Simulation summary

## TiAgCu2 in I-4m2, #119
PET-OMat-S (machine-learned potential) results
remark: without LO-TO splitting
highest phonon wavenumber at q = 0 (without LO–TO splitting): 243 cm⁻¹

## Pt2CuIn in P4/mmm
r2SCAN results
remark: without LO-TO splitting
highest phonon wavenumber at q = 0 (without LO–TO splitting): 193 cm⁻¹

## Pr4Sc3Rh5O18 in P21/c, #14
r2SCAN results
remark: without LO-TO splitting
highest phonon wavenumber at q = 0 (without LO–TO splitting): 728 cm⁻¹

## Ta2WCN2 in P-6m2, #187
PBEsol results
remark: without LO-TO splitting
highest phonon wavenumber at q = 0 (without LO–TO splitting): 711 cm⁻¹

## rock-salt SrO
PBEsol results
remark: without LO-TO splitting
highest phonon wavenumber at q = 0 (without LO–TO splitting): 206 cm⁻¹
experimental value: highest zone-centre phonon = 227 cm⁻¹ (infrared dielectric response)

## kotulskite (PdTe) in P63/mmc, #194
r2SCAN results
remark: without LO-TO splitting
highest phonon wavenumber at q = 0 (without LO–TO splitting): 166 cm⁻¹

## LiCa4(BO3)3 in Cc, #9
r2SCAN results
remark: without LO-TO splitting
highest phonon wavenumber at q = 0 (without LO–TO splitting): 1339 cm⁻¹

## CsLuInF7 in P4mm
r2SCAN results
remark: without LO-TO splitting
highest phonon wavenumber at q = 0 (without LO–TO splitting): 564 cm⁻¹

## FeSi-type RuSi in P213
PBEsol results
remark: without LO-TO splitting
highest phonon wavenumber at q = 0 (without LO–TO splitting): 447 cm⁻¹

## Na3LuF6 in P21/m, #11
r2SCAN results
remark: without LO-TO splitting
highest phonon wavenumber at q = 0 (without LO–TO splitting): 460 cm⁻¹

## LiBiS2 in I41/amd, #141
r2SCAN+rVV10 results
remark: without LO-TO splitting
highest phonon wavenumber at q = 0 (without LO–TO splitting): 228 cm⁻¹

## rhombohedral GeTe
r2SCAN+rVV10 results
remark: without LO-TO splitting
highest phonon wavenumber at q = 0 (without LO–TO splitting): 151 cm⁻¹
experimental value: highest zone-centre phonon = 123 cm⁻¹ (Raman)

## cubic Rb2Se
PET-OMAD-S (machine-learned potential) results
remark: without LO-TO splitting
highest phonon wavenumber at q = 0 (without LO–TO splitting): 100 cm⁻¹

## B2 TiRu in Pm-3m, #221
PET-OMAD-S (machine-learned potential) results
remark: without LO-TO splitting
highest phonon wavenumber at q = 0 (without LO–TO splitting): 215 cm⁻¹

## TaTiCo6 in P-6m2, #187
PBEsol results
remark: without LO-TO splitting
highest phonon wavenumber at q = 0 (without LO–TO splitting): 308 cm⁻¹

## Ti2TaWN2 in P4mm, #99
PBEsol results
remark: without LO-TO splitting
highest phonon wavenumber at q = 0 (without LO–TO splitting): 581 cm⁻¹

## Ta3Ru2Al in P4/mmm, #123
PET-OMat-S (machine-learned potential) results
remark: without LO-TO splitting
highest phonon wavenumber at q = 0 (without LO–TO splitting): 285 cm⁻¹

## TiRhAl2 in P4/mmm, #123
PBEsol results
remark: without LO-TO splitting
highest phonon wavenumber at q = 0 (without LO–TO splitting): 388 cm⁻¹

## AlBNAs in R3m, #160
PET-OMAD-S (machine-learned potential) results
remark: without LO-TO splitting
highest phonon wavenumber at q = 0 (without LO–TO splitting): 849 cm⁻¹

## rock-salt SrS in Fm-3m, #225, 4 GPa
PBE results
remark: without LO-TO splitting
highest phonon wavenumber at q = 0 (without LO–TO splitting): 201 cm⁻¹
experimental value: SrS (NaCl type, Fm-3m) at ambient pressure: zone-centre TO phonon = 194 cm⁻¹

## ε-MoO3
r2SCAN+rVV10 results
remark: without LO-TO splitting
highest phonon wavenumber at q = 0 (without LO–TO splitting): 1047 cm⁻¹
experimental value: MoO3 (orthorhombic alpha, Pnma): highest zone-centre phonon = 996 cm⁻¹ (300 K, micro-Raman)

## Mo2SbP in P-6m2, #187
PBEsol results
remark: without LO-TO splitting
highest phonon wavenumber at q = 0 (without LO–TO splitting): 409 cm⁻¹

## Ni3AgIn2 in P-6m2, #187
MACE-MPA-0 (machine-learned potential) results
remark: without LO-TO splitting
highest phonon wavenumber at q = 0 (without LO–TO splitting): 227 cm⁻¹

## CdIn2 in Fm-3m, #225
r2SCAN results
remark: without LO-TO splitting
highest phonon wavenumber at q = 0 (without LO–TO splitting): 117 cm⁻¹

## antifluorite Mg2Ge in Fm-3m, #225
PBEsol results
remark: without LO-TO splitting
highest phonon wavenumber at q = 0 (without LO–TO splitting): 253 cm⁻¹

## GeSi2O6 in C2, #5, +3% [100] uniaxial strain
r2SCAN results
remark: without LO-TO splitting
highest phonon wavenumber at q = 0 (without LO–TO splitting): 1117 cm⁻¹

## Al3NP2 in P3m1, #156
PBEsol results
remark: without LO-TO splitting
highest phonon wavenumber at q = 0 (without LO–TO splitting): 667 cm⁻¹

## Th3N4 in R-3m, #166
r2SCAN+rVV10 results
remark: without LO-TO splitting
highest phonon wavenumber at q = 0 (without LO–TO splitting): 545 cm⁻¹

## ScInN2 in R-3m
PET-OMat-S (machine-learned potential) results
remark: without LO-TO splitting
highest phonon wavenumber at q = 0 (without LO–TO splitting): 600 cm⁻¹

## BaAlGeH in P3m1, -2.25% uniaxial strain along [0001]
PBEsol results
remark: without LO-TO splitting
highest phonon wavenumber at q = 0 (without LO–TO splitting): 1247 cm⁻¹
experimental value: unstrained BaAlGeH (P3m1): highest zone-centre phonon = 1250 cm⁻¹ (powder, infrared and inelastic neutron scattering)

## TlI3 in C2/m
r2SCAN results
remark: without LO-TO splitting
highest phonon wavenumber at q = 0 (without LO–TO splitting): 120 cm⁻¹

## nickeline (NiAs) in P63/mmc, #194, 10 GPa
PBEsol results
remark: without LO-TO splitting
highest phonon wavenumber at q = 0 (without LO–TO splitting): 333 cm⁻¹